Computed values

[r²SCAN] monoclinic Sc4NS (#12), point defect P_S, substitution level 1/6: lattice parameter a = 10.98 Å, lattice constant b = 3.388 Å, length of lattice vector c = 6.062 Å, mean distance between the dopant and its 6 nearest neighbours = 2.517 Å, volume change per atom = 0.520 %
[r²SCAN+D4] Cu2MgSiS4 (Pmn21): lattice parameter a = 7.513 Å, lattice constant b = 6.378 Å, length of lattice vector c = 6.148 Å; vs lab value: a = 7.563, b = 6.448, c = 6.179 Å (single crystal, single-crystal X-ray diffraction, on the paper's own axes)
[r²SCAN] Sc2GaAlN4 (I-4), +0.8% biaxial strain in the (001) plane: lattice parameter a = 4.736 Å, length of lattice vector c = 9.043 Å, density = 3.972 g/cm3, mean nearest-neighbour (NN) spacing = 1.966 Å, d_min(Ga–first shell) = 1.980 Å, longest Ga–neighbour distance in the first coordination sphere = 1.980 Å
[r²SCAN-L] SiS2-type beryllium dibromide: lattice parameter a = 5.700 Å, lattice constant b = 10.627 Å, length of lattice vector c = 5.560 Å; vs lab value: a = 5.569, b = 10.405, c = 5.543 Å (diffraction, on the paper's own axes)
[r²SCAN] orthorhombic K2TlCl3 (#71): lattice parameter a = 4.472 Å, lattice constant b = 6.340 Å, length of lattice vector c = 13.50 Å, density = 3.375 g/cm3, mean nearest-neighbour (NN) spacing = 3.144 Å
[r²SCAN] tetragonal Y2Cu3GaGe4 (#115): lattice parameter a = 4.098 Å, length of lattice vector c = 10.31 Å
[r²SCAN] tetragonal Zr4PtIn3 (#123): lattice parameter a = 3.130 Å, length of lattice vector c = 17.15 Å, density = 8.937 g/cm3, mean nearest-neighbour (NN) spacing = 3.040 Å, average bond length from In to its 12 closest atoms = 3.142 Å
[vdW-DF2] hexagonal YNiAl (#189): lattice parameter a = 7.087 Å, length of lattice vector c = 3.966 Å; vs lab value: a = 7.039 Å (single crystal, single-crystal X-ray diffraction)
[r²SCAN+D3(BJ)] monoclinic titanous chloride (TiCl3) (#15): lattice parameter a = 5.948 Å, lattice constant b = 10.38 Å, length of lattice vector c = 11.76 Å, density = 2.821 g/cm3, mean nearest-neighbour (NN) spacing = 2.381 Å, ∠(a, c) of the conventional cell = 90.10 °; vs lab value: a = 6.064, b = 10.57, c = 11.71 Å (X-ray diffraction, on the paper's own axes); TiCl3 (hexagonal): density = 2.64 g/cm³ (298 K)
[r²SCAN+D3(BJ)] monoclinic CuH6N2Br (#15): lattice parameter a = 6.685 Å, lattice constant b = 12.65 Å, length of lattice vector c = 5.652 Å, ∠(a, c) of the conventional cell = 114.1 °; vs lab value: a = 6.602, b = 12.879, c = 5.861 Å (single crystal, 100 K, single-crystal diffraction, on the paper's own axes)
[r²SCAN+D3(BJ)] trigonal ZrSn2Se4Te2 (#156), under biaxial strain of +1.5% in the (0001) plane: lattice parameter a = 3.945 Å, length of lattice vector c = 18.95 Å, density = 5.851 g/cm3, mean nearest-neighbour (NN) spacing = 2.773 Å, d_min(Se–first shell) = 2.696 Å, longest Se–neighbour distance in the first coordination sphere = 2.753 Å
[r²SCAN] triclinic CsGeBrI2 (#1): lattice parameter a = 5.766 Å, lattice constant b = 6.038 Å, length of lattice vector c = 6.040 Å
[PBEsol] tetragonal CaCoSb2 (#129), at p = 2 GPa: lattice parameter a = 4.230 Å, length of lattice vector c = 9.653 Å, density = 6.585 g/cm3, mean nearest-neighbour (NN) spacing = 2.785 Å, d_min(Sb–first shell) = 2.493 Å, longest Sb–neighbour distance in the first coordination sphere = 3.255 Å
[revPBE] RTA (RTA): lattice parameter a = 13.606 Å, lattice constant b = 6.851 Å, length of lattice vector c = 11.005 Å; vs lab value: a = 13.261, b = 6.679, c = 10.769 Å (295 K, diffraction, on the paper's own axes)
[r²SCAN] BeCd4Te5 (Cm): lattice parameter a = 7.811 Å, lattice constant b = 22.59 Å, length of lattice vector c = 4.478 Å
[r²SCAN] cubic MgLaNi4 (#216): lattice parameter a = 7.073 Å, density = 7.471 g/cm3, mean nearest-neighbour (NN) spacing = 2.619 Å, d_min(Mg–first shell) = 2.928 Å, longest Mg–neighbour distance in the first coordination sphere = 3.063 Å; vs lab value: a = 7.179 Å (MgCu4Sn type)